Task: estimate the r2SCAN result for Sc2MgAu2 [P4/mbm].
Answer: interband ε2 (0.5 eV) 68, interband ε2 (0.75 eV) 42, interband ε2 (1 eV) 36, interband ε2 (1.25 eV) 26, interband ε2 (1.5 eV) 19 and interband ε2 (2 eV) 16

Task: estimate the r2SCAN result for BaRh2Zn [Pmmn].
Answer: states at the Fermi level 0.83 per eV per atom

Task: estimate the HSE06 result for Fr2LiAmBr6 [Fm-3m].
Answer: calculated band gap 2.41 eV

Task: estimate the PET-OMAD-S+D3(BJ) (machine-learned potential) result for BiInS3 [C2/m, no. 12].
Answer: lowest optical phonon at the zone centre (negative if imaginary) 21.60 cm⁻¹

Q: What does r2SCAN give for NdSF [P4/nmm, no. 129] (for T = 600 K)?
A: The lattice thermal conductivity is 2.7 W/(m K), the isotopically pure lattice thermal conductivity is 2.7 W/(m K), the lattice thermal conductivity in 100 nm grains is 2.2 W/(m K), the lattice thermal diffusivity is 1.2 mm²/s, the isochoric heat capacity is 2.25 MJ/(m³ K) and the heat capacity weighted anharmonic linewidth percent of frequency is 4.5.

Q: What does r2SCAN give for Ga2Cu2PdNiTi2 [P-4m2, no. 115]?
A: The mean Bader charge (Ti) is 1.41 e, the mean Bader charge (Ni) is -0.82 e, the mean Bader charge (Pd) is -1.10 e, the mean Bader charge (Cu) is -0.43 e and the mean Bader charge (Ga) is -0.01 e.

Task: estimate the r2SCAN result for Cu3PdZr4 [Cm, no. 8].
Answer: resistivity times mean free path along worst axis 34.0 ×10⁻¹⁶ Ω m²

Q: What does r2SCAN+U give for NpMnLi2O6 [P1, no. 1]?
A: The electrons per atom (filled shells, O 2p) is 4.7 and the band centre from the valence band top (filled shells, O 2p) is -2.78 eV.

Q: What does HSE06 give for Na3BP2O8 [C2/c]?
A: The calculated band gap is 7.19 eV.

Task: estimate the r2SCAN result for ZnSnF4 [C2/c].
Answer: nearest neighbours (Zn–F) 1.99 Å and nearest neighbours (Sn–F) 2.28 Å

Task: estimate the HSE06+D3 result for C6H14Fe2N4O4S2 [P-1, no. 2].
Answer: calculated smallest direct gap 2.558 eV and hole mass (harmonic mean over directions) 4.592 m_e

Task: estimate the r2SCAN + spin-orbit coupling result for p-type transport in Bi2LuO4Cl [P4/mmm, no. 123].
Answer: highest power factor over relaxation time (with a coefficient of at least 100 microvolt per K, 300 K) 7.4 ×10¹⁰ W/(m K² s)

Q: What does r2SCAN give for Sr2GeAsN [P21/m] (at 600 K)?
A: The lattice thermal conductivity within one 100 nm grain (a) is 1.0 W/(m K), the lattice thermal conductivity within one 100 nm grain (b) is 1.4 W/(m K) and the lattice thermal conductivity within one 100 nm grain (c) is 0.94 W/(m K).

Task: estimate the HSE06 result for AgSeO3 [P21/m, no. 11] (biaxially strained by +4.5% in the (001) plane).
Answer: lattice constant a 5.663 Å, lattice constant b 7.330 Å, lattice constant c 6.691 Å, density 5.754 g/cm³, mean distance to the nearest neighbour 1.845 Å and shortest distance from O to its first shell of neighbours 1.633 Å

Task: estimate the r2SCAN+rVV10 shifted to the HSE06 gap result for Ag2TlCsBr6 [R3, no. 146].
Answer: refractive index at 589 nm (across c) 2.41 and refractive index at 589 nm (along c) 2.21

Task: estimate the RPBE result for orthorhombic ScPrO3 (remark: 4f levels left out).
Answer: calculated least direct gap 4.31 eV
Experiment gives it a band gap of 4.74 eV.

Task: estimate the TASK result for the WZr2Ge2 (100) surface [P4/mbm, no. 127] (slab thickness = 10.2 Å).
Answer: calculated band gap 0.00 eV

Q: What does r2SCAN give for Zn3Hf [P63/mmc, no. 194]?
A: The states at the Fermi level per eV per atom of its element (Hf 5d) is 1.13 and the states at the Fermi level per eV per atom of its element (Zn 3d) is 0.017.

Task: estimate the r2SCAN+rVV10 result for ScRbTe2 [I4/mcm, no. 140].
Answer: shear modulus 10 GPa and Young's modulus 25 GPa

Task: estimate the r2SCAN result for a dilute Sr solute in Zr3C [R-3m].
Answer: heat of solution of Sr 1.48 eV, heat of solution of Sr at saturation 1.48 eV and change of volume by one atom of Sr 12.0 Å³

Q: What does r2SCAN give for LiBa2B5O10 [P21/m] (at 600 K)?
A: The median speed (heat carriers along the worst direction) is 1.6 km/s and the median lifetime (heat carriers along the worst direction) is 3.4 ps.

Task: estimate the r2SCAN+U+rVV10 shifted to the HSE06 gap result for TiOCl [Pmmn].
Answer: refractive index at long wavelengths 1.97, electronic permittivity 3.88, refractive index at 589 nm 2.03, birefringence at long wavelengths 0.063, birefringence at 589 nm 0.089 and onset of direct absorption at 1 per μm 3.04 eV

Q: What does r2SCAN with HSE06 band edges give for an interstitial hydrogen atom (H_i) in Rb2SbB3O8 [P21/c, no. 14] (in the growth regime where the defect forms most readily)?
A: The formation energy with Fermi level in mid gap is 0.76 eV.

Q: What does r2SCAN give for Fe2Sc3Ge4 [P-1, no. 2]?
A: The states at the Fermi level is 0.40 per eV per atom.

Q: What does HSE06 give for Be2YbH6 [P-1, no. 2]?
A: The calculated band gap is 1.81 eV.

Q: What does r2SCAN give for a neutral vacant aluminum site (VAl) in ordered FeGa0.25Al0.75 [Pmmm, no. 47] (2s position, fractional coordinates 0.5, 0, 0.25, Al-rich chemical potential)?
A: The formation energy is 1.99 eV.

Q: What does r2SCAN give for the wurtzite-derived ZnSiN2 (110) surface (remark: may be polar)?
A: The surface energy is 2.33 J/m2.

Q: What does r2SCAN give for In3ZnSr2 [Cm, no. 8]?
A: The nearest neighbours (Zn–In) is 2.81 Å, the nearest neighbours (In–In) is 2.95 Å and the nearest neighbours (Sr–In) is 3.37 Å.

Task: estimate the r2SCAN result for CoLa2Ba2Te2O12 [R-3, no. 148].
Answer: lattice constant a 5.713 Å and lattice constant c 27.73 Å
Experimentally, it has a = 5.693 Å (295 K, powder X-ray diffraction).

Q: What does r2SCAN give for Ti2O(AsO4)2·H2O [C2, no. 5]?
A: The electron mass (at 14° from c) is 6.2 m_e, the electron mass (at 14° from the normal to the bc plane) is 8.8 m_e and the electron mass (along b) is 12 m_e.

Task: estimate the r2SCANh result for ZnGaInO4 [R3m, no. 160].
Answer: calculated band gap 2.62 eV
When ZnGaInO4 (phase not stated) is measured, the band gap is 3.4 eV.

Q: What does r2SCAN+rVV10 give for W2TeSeS2 [Amm2, no. 38]?
A: The volume is 20.9 Å³/atom.